| Formula | Space group | System | Theory | Remark | Result | measured |
|---|---|---|---|---|---|---|
| Ca3SeS2 | P-3m1 | (10-11) surface, ending in half a plane of Ca over S, Ca and Se, from the bulk band edges | HSE06 | - | conduction band minimum below the vacuum level 1.8 eV | - |
| Al3Rh4Zr | R-3m, #166 | - | r2SCAN | - | reflection dip wavelength λ_dip 400 nm; reflectance R(λ_dip) 40 % | - |
| MnAu5 | Pmmn | - | r2SCAN | - | average volume per atom 17 Å^3/atom | - |
| Cu2Se3Ti | C2/m, #12 | niobium dopant on a titanium site | r²SCAN with HSE06 band edges | further charges may be stable | E_ZPL (hole capture, initial charge 0) 0.52 eV; Franck–Condon shift for hole capture at charge 0 0.12 eV; luminescence band maximum for radiative capture of a hole by the defect with charge 0 0.40 eV; PL FWHM (300 K, hole capture, initial charge 0) 0.18 eV | - |
| C10H16N2O4 | P21/c, #14 | - | HSE06 | - | calculated band-gap energy 4.4 eV | - |
| AlRu2Zr | P4/mmm, #123 | - | r2SCAN | - | electronic density of states at the Fermi level N(E_F) 0.51 per eV per atom | - |
| La2SiO5(10-1)/Cu2CdSiS4(010) junction | - | - | r²SCAN+rVV10 | - | work of interfacial separation 0.44 J m⁻²; shortest film–substrate distance 2.03 Å; interface dipole -0.56 eV | - |
| GePbSe8Sn2 | P2/m, #10 | [100], [010] shear strain component = +3% | HSE03 | - | D(E) averaged from about 0.4 eV below to about 0.4 eV above E_F 0.432 states/eV per atom | - |
| C4Si3Ta | P3m1, #156 | - | PBEsol | - | D(E) averaged from about 0.2 eV below to about 0.2 eV above E_F 0.309 states/eV per atom; Hill-averaged shear modulus G_H 117.9 GPa; E_VRH 299.1 GPa; elastic constant C11 433.4 GPa; elastic constant C12 115.3 GPa; elastic constant C13 87.41 GPa | - |
| Au6ScY | Pmm2, #25 | - | r2SCAN | - | bulk modulus B 122 GPa | - |
| Hf3MgN6Sc2 | C2/m, #12 | - | r2SCAN | - | mean net atomic charge of Mg from Bader analysis 1.72 e; mean net atomic charge of Sc from Bader analysis 1.79 e; mean net atomic charge of Hf from Bader analysis 2.21 e; mean net atomic charge of N from Bader analysis -1.99 e | - |
| NbPS | Immm, #71 | - | r²SCAN+rVV10 | - | average volume per atom 16 Å^3/atom | volume 16.08 Å³/atom (diffraction) |
| NiSi2 | Fm-3m | - | r2SCAN | - | reflection dip wavelength λ_dip 730 nm; reflectance R(λ_dip) 33 % | - |
| AgZnAl | Imm2 | - | r2SCAN | - | bare intraband plasma frequency ħω_p 7.77 eV; lowest of the three principal unscreened plasma energies 5.19 eV; energy of the lowest-lying plasmon 12.47 eV; plasmonic FOM (−Re ε/Im ε) at 633 nm 1.0; solar-weighted absorptance of an optically thick sample 22 %; daylight transmittance of a 10 nm film 19 % | - |
| AgEuFSe | P4/nmm, #129 | - | r2SCAN | - | total magnetic moment per atom 1.7 μB/atom | - |
| HI4V | C2/c, #15 | - | r²SCAN+U+rVV10 | - | mean Bader atomic volume of vanadium 11.6 Å^3; mean Bader atomic volume of hydrogen 5.4 Å^3; mean Bader atomic volume of iodine 44.5 Å^3 | - |
| Ca6CrO7S | F-43m, #216 | - | r2SCAN | - | calculated band-gap energy 0.0 eV | - |
| SrLiP | P63/mmc | - | HSE06 | doubtful: it includes the strain energy of another functional's geometry | enthalpy of formation -1.1 eV per atom | - |
| Co4CuTa | F-43m, #216 | (001) biaxial strain, ε = +1.5% | BEEF-vdW | - | D(E) averaged from about 0.2 eV below to about 0.2 eV above E_F 1.295 states/eV per atom; spin polarization near the Fermi level -54.24 %; maximum site-projected spin moment 0.832 μ_B | - |
| O4SbSm | P21/c, #14 | - | r2SCAN | - | NN Sb–O separation 1.94 Å; NN Sm–O separation 2.28 Å | - |
| FeH4N2O4P | Pccn, #56 | - | HSE06 | - | calculated minimum direct energy gap 3.41 eV | - |
| TiPt4Al | Cmmm | - | r2SCAN | - | longest center-to-vertex distance in the Pt coordination polyhedron 3.012 Å | - |
| CdSSeSn | P63mc, #186 | - | MS0 | - | energy at which optical absorption first reaches 10 per micrometre 1.773 eV; R(589 nm) 27.24 %; RI at 589 nm 2.969; extinction coefficient k at 589 nm 0.754; RI at 193 nm 1.973; extinction coefficient k at 193 nm 1.825 | - |
| AgCaInPd | F-43m, #216 | - | r2SCAN | - | Im ε_inter at ħω = 3 eV 4.9; Im ε_inter at ħω = 5 eV 5.8 | - |
| BaMn2O9P2 | C2, #5 | - | r²SCAN+U shifted to the HSE06 gap | - | n_b(589 nm) 1.76; 589 nm refractive index for polarization 27° off the c-axis 1.85; refractive index at 589 nm for light polarized at 32° to a 1.90 | - |
| SrTe4Y2 | I-42d, #122 | - | HSE06 | - | calculated band-gap energy 1.9 eV | - |
| CuNiScY | F-43m, #216 | at the lattice parameters of YScIrNi | r2SCAN | - | D(E) averaged from about 0.2 eV below to about 0.2 eV above E_F 0.694 states/eV per atom; Fermi-surface average of v_F 4.939 10⁵ m/s; maximum site-projected spin moment 0.000 μ_B; direction-averaged Drude plasma frequency 5.379 eV; directionally averaged resistivity–mean free path product 9.209 10⁻¹⁶ Ω m² | - |
| Nb2VCo9 | P4/mmm | - | r2SCAN | - | plasma frequency 3.66 eV; square root of the mean-square Fermi velocity 3.23 ×10⁵ m/s; interconnect figure of merit ρλ 13.8 ×10⁻¹⁶ Ω m²; ω_p,min 2.96 eV; highest plasma frequency ω_p in any direction 3.97 eV; electrical resistivity times electron mean free path (ρ·λ) for transport along the best axis 11.2 ×10⁻¹⁶ Ω m² | - |
| C2GaInMn6 | Fm-3m, #225 | - | PBEsol | - | energy relative to the composition-weighted average of Mn3InC and Mn3GaC in their Pm-3m forms 10.86 meV/atom; ν_H 0.259; polycrystalline longitudinal elastic wave velocity v_l 7.098 km s⁻¹; shear sound speed (polycrystalline) 4.049 km s⁻¹; Θ_D (elastic) 601.2 K | - |
| MnPd5 | C2/m, #12 | - | r2SCAN | not the ground state | D(E) averaged from about 0.4 eV below to about 0.4 eV above E_F 0.976 states/eV per atom; spin polarization near the Fermi level -8.62 %; Hill-averaged shear modulus G_H 57.32 GPa; E_VRH 154.5 GPa; maximum site-projected spin moment 4.323 μ_B; ν_H 0.347 | - |
| GePt3Sr | P4/nmm, #129 | (201)-oriented surface | the study of adsorption in BEEF-vdW (on RPBE's structures) | - | σ_BEEF-vdW(ΔE_ads(O)) 0.22 eV; BEEF-vdW ensemble standard deviation of the CO adsorption energy 0.21 eV; Bayesian error estimate (BEEF-vdW) for the difference in oxygen and CO adsorption energies 0.39 eV | - |
| BFeO4Pb | Pnma, #62 | - | PBE+U, Reuss's bound, as under hydrostatic pressure | - | bulk modulus B 39 GPa | - |